Simulation summary

HSE06 run on SiO2 (space group C2) finished: theoretical direct band gap = 7.69 eV; vs experiment: SiO2 (P42/mnm): optical gap 8.75 eV (single crystal, 290 K, optical absorption threshold)
HSE06 run on Tl2NbO3F (space group I4mm) finished: theoretical direct band gap = 3.47 eV, bandgap calculated with spin–orbit coupling (SOC) = 2.78 eV, theoretical min. direct gap (incl. SOC) = 3.45 eV
HSE06 run on Ti2O(PO4)2 (space group P-1) finished: theoretical direct band gap = 4.81 eV, bandgap calculated with spin–orbit coupling (SOC) = 4.80 eV
HSE06 run on C8H20Br4N2Pb (space group P21/c) finished: theoretical direct band gap = 3.23 eV, bandgap calculated with spin–orbit coupling (SOC) = 2.31 eV, theoretical min. direct gap (incl. SOC) = 2.31 eV
HSE06 run on Cs2Sc(HPO3)2F (space group P-3m1) finished: theoretical direct band gap = 6.66 eV
r²SCAN+rVV10 run on NaAc5S8 (space group I-4) finished: theoretical direct band gap = 2.69 eV, bandgap calculated with spin–orbit coupling (SOC) = 2.58 eV
r²SCAN+rVV10 run on C8H8CoN4O2S2 (space group P21/c) finished: theoretical direct band gap = 1.41 eV
HSE06 run on Li2Ge(OH)6 (space group P-3) finished: theoretical direct band gap = 6.65 eV